Q: What does HSE give for KLi2F3 [Immm]?
A: The lattice parameter along the a axis is 3.473 Å, the lattice constant b is 4.053 Å, the unit-cell edge length c is 9.919 Å, the mass density is 2.616 g cm⁻³, the mean nearest-neighbour distance is 2.038 Å and the minimum first-shell distance around K is 2.669 Å.

Task: estimate the HSE result for NpF5 [C2/c].
Answer: calculated smallest direct band-gap energy E$_g$,dir 3.63 eV

Q: What does r²SCAN give for bonattite (CuSO$_4$·3H$_2$O)?
A: The magnetic moment is 0.07 μ_B/atom.

Task: estimate the r²SCAN result for the (11-20) surface of Y2(CN2)3 [R-3c].
Answer: E$_{surf}$ 0.68 J/m^2

Task: estimate the PET-OMat-S (machine-learned potential) result for CuZrGe [I4/mmm].
Answer: elastic stiffness constant C$_{44}$ 59.31 GPa, Voigt-Reuss-Hill Poisson ratio ν$_{VRH}$ 0.263, v$_L$ (polycrystal) 5.395 km/s, transverse acoustic velocity v$_T$ in polycrystalline form 3.059 km/s and Debye temperature (elastic) 397.1 K

Q: What does r²SCAN give for Pa$_4$Na$_3$RbO$_{12}$ [Im-3]?
A: The quadrupole asymmetry parameter for protactinium is 0.00, the EFG V$_{zz}$ (O) is 0.149 ×10²¹ V/m², the quadrupole asymmetry parameter for oxygen is 0.71, the modulus of the oxygen nuclear quadrupole coupling e²Qq/h is 0.092 MHz and the highest NQR transition frequency for O is 0.026 MHz.

Task: estimate the r2SCAN shifted to the HSE06 gap result for CuNpF6 [P-1, triclinic].
Answer: refractive index at 589 nm in a direction 46° from the a axis 1.57, refractive index at 589 nm in a direction 17° from the b axis 1.64 and principal index of refraction at λ = 589 nm with vibration direction 11° from c 1.66

Task: estimate the HSE result for ordered WSe$_{1.5}$Te$_{0.5}$ [P3m1] (-1.5% biaxial strain in the (0001) plane).
Answer: calculated energy gap 1.38 eV

Task: estimate the r²SCAN result for Co$_{24}$Mn$_5$ [I-43m].
Answer: saturation magnetization 2.20 T and electron spin polarisation at ε$_F$ -69 %

Q: What does r2SCAN+rVV10 give for P-3m1 CaCd2P2(0001) on Pnma Sb2S3(100)?
A: The work per unit area to separate the interface into two free surfaces is 0.37 J/m^2, the shortest film–substrate distance is 2.67 Å and the interfacial dipole energy is -0.05 eV.

Q: What does SOGGA11 give for RhNa$_2$O$_2$F [P-3m1]?
A: The formation energy per atom is -1.36 eV atom⁻¹.

Q: What does r²SCAN give for Ga$_6$Au$_2$LaBa$_3$ [P6/mmm]?
A: The modulus of the lanthanum nuclear quadrupole coupling e²Qq/h is 17.8 MHz, the highest NQR transition frequency for La is 3.81 MHz, the EFG V$_{zz}$ (Ga) is 1.72 ×10²¹ V/m², the quadrupole asymmetry parameter for gallium is 0.01, the modulus of the gallium nuclear quadrupole coupling e²Qq/h is 7.12 MHz and the highest NQR transition frequency for Ga is 3.56 MHz.

Task: estimate the r²SCAN result for GaY$_8$As$_3$Se$_4$ [R-3m].
Answer: λ$_{dip}$ (reflectance) 600 nm and reflectivity at the bottom of the spectral dip 23 %

Task: estimate the r2SCAN+rVV10 result for InBa$_3$P$_3$ [Cmce].
Answer: energy above the ground-state hull 27 meV per atom, atomisation energy per atom 3.99 eV atom⁻¹ and mass density 4.58 g cm⁻³

Task: estimate the r²SCAN result for CaRh6Ge3Si [P-6m2].
Answer: N(E$_F$) 0.40 per eV per atom

Task: estimate the r²SCAN result for a random substitutional alloy of Co$_x$Ga$_{1-x}$Pt$_3$ (x = 0.75) [Pm-3m].
Answer: heat of mixing 10.9 meV per atom, interaction parameter Ω 0.232 eV per shared site, net spin magnetic moment per atom 0.58 μ_B/atom, mass density 18.38 g cm⁻³ and V/V$_{Vegard}$ − 1 0.0 %

Task: estimate the r²SCAN result for GaMn$_6$HfGe$_5$ [P6mm].
Answer: gallium 4p occupation number per atom 2.4, barycentre of the filled part of the Ga 4p band referenced to the Fermi energy -3.17 eV, germanium 4s occupation number per atom 1.4, barycentre of the filled part of the Ge 4s band referenced to the Fermi energy -9.07 eV, germanium 4p occupation number per atom 3.0 and barycentre of the filled part of the Ge 4p band referenced to the Fermi energy -3.74 eV

Q: What does r²SCAN give for Nb12ZnSn3 [Pmmm]?
A: The real part of the dielectric function at 633 nm is -1.7 and the dielectric loss factor ε″ at 633 nm wavelength is 27.

Task: estimate the r²SCAN result for AuKO [I4/mmm].
Answer: magnetic moment 0.00 μ_B/atom

Task: estimate the r2SCAN+rVV10 result for YHSe [P-6m2].
Answer: formation energy per atom -1.69 eV atom⁻¹

Task: estimate the HSE06+D3 result for ZrSe$_2$I$_2$ [P-1].
Answer: V/N 33.2 A^3/atom

Task: estimate the GGA-PBEsol result for Te (tellurium) [R-3] (at 1.5 GPa).
Answer: V/N 31.1 A^3/atom
When Te (P3221) at ambient pressure is measured, the volume is 33.77 Å³/atom (diffraction).

Task: estimate the r²SCAN result for Cu$_2$BaGeS$_4$ (10-10) [P3$_1$21] (outermost layer half a plane of S, subsurface S and Cu, from the bulk band edges).
Answer: surface ionization potential (IP) 4.85 eV

Task: estimate the r²SCAN result for KFeS2 [C2/c].
Answer: V/N 25.0 A^3/atom
As measured, it has a volume of 24.80 Å³/atom (diffraction).

Task: estimate the r²SCAN result for YbTbS$_3$ [Cmcm] (remark: 4f levels left out).
Answer: calculated smallest direct band-gap energy E$_g$,dir 0.18 eV and calculated band gap in the presence of spin-orbit coupling 0.00 eV

Q: What does GGA-PBEsol give for HfScGe$_4$ [Amm2]?
A: The resistivity of a square wire of width 8 nm at 300 K, including spin-orbit coupling is 28.5 uOhm cm.

Task: estimate the r²SCAN result for Ni$_2$FeTi$_3$ [P4/mmm].
Answer: saturation magnetization 0.11 T and electron spin polarisation at ε$_F$ -13 %

Task: estimate the r2SCAN+rVV10 result for C$_6$H$_7$N$_3$O$_3$ [P2$_1$2$_1$2$_1$].
Answer: energy above the ground-state hull 459 meV per atom, atomisation energy per atom 4.62 eV atom⁻¹ and mass density 1.65 g cm⁻³

Q: What does r2SCAN+U give for CrMnLaO$_6$ [P-31c]?
A: The saturation magnetization is 0.42 T.

Q: What does r2SCAN+rVV10 give for SiS [Cmc21]?
A: The pressure coefficient of the band gap dE_g/dP is 50.9 meV/GPa, the calculated band gap volume deformation potential is -1.14 eV, the calculated hydrostatic deformation potential of the lowest direct gap (dE/d ln V) is -3.05 eV and the bulk modulus B is 22.3 GPa.

Q: What does r²SCAN give for SnGaKS$_4$ [I-4] (-0.75% biaxial strain in the (001) plane)?
A: The lattice parameter along the a axis is 6.723 Å, the unit-cell edge length c is 8.755 Å, the mass density is 2.985 g cm⁻³, the mean nearest-neighbour distance is 2.422 Å, the minimum first-shell distance around K is 3.088 Å and the d$_{max}$ from K to its first coordination shell is 3.088 Å.
As measured, unstrained SnGaKS4 (cubic, Pa-3) has a density of 3.19 g/cm³ (X-ray density).

Task: estimate the r²SCAN result for K$_2$Se$_2$O$_7$ [C2/c].
Answer: electron polaron coupling constant α 4.18, E$_b$ (electron polaron) 157 meV, e⁻ polaron eff. mass 2.0 m₀, dimensionless Fröhlich hole–phonon coupling constant 20.8 and effective longitudinal optical phonon frequency 36 meV